- orthorhombic Mo2VReTe8 in Imm2, neutral tellurium vacancy (site 3 of 4), 24-atom cell: HSE06 calculated widest gap near the Fermi level 0.505 eV, calculated gap between filled and empty levels 0.505 eV
- ScAuSnS2Se in Cmcm: HSE06 calculated widest gap near the Fermi level 0.875 eV, calculated gap between filled and empty levels 0.875 eV
- orthorhombic LaGaOSe2 in Pca2_1, neutral lithium in an interstitial position, 40-atom cell: r2SCAN calculated widest gap near the Fermi level 1.334 eV, calculated gap between filled and empty levels 0.000 eV
- triclinic Mg2CdZn2Se5 in P1, neutral magnesium vacancy (site 2 of 2), 30-atom cell: HSE06 (remark: doubtful: the moment doesn't fit the electron count, so bands are partly filled on this k-mesh) calculated widest gap near the Fermi level 1.995 eV, calculated gap between filled and empty levels 0.000 eV, net spin moment of the cell 1 μB, largest spin moment on one atom 0.375 μB
- ZrS2 in P63mc, Sb substituting for Zr, 1 in 8: TASK (remark: doubtful: the moment doesn't fit the electron count, so bands are partly filled on this k-mesh) calculated widest gap near the Fermi level 0.637 eV, calculated gap between filled and empty levels 0.000 eV [lab value: undoped ZrS2 (P-3m1): band gap 1.82 eV]
- delafossite CuGaO2, substitutional tellurium on the copper site, 25% Te: PBEsol+D3(BJ) calculated widest gap near the Fermi level 0.424 eV, calculated gap between filled and empty levels 0.000 eV [lab value: undoped CuGaO2 (R-3m): band gap 2.55 eV (powder, optical absorption)]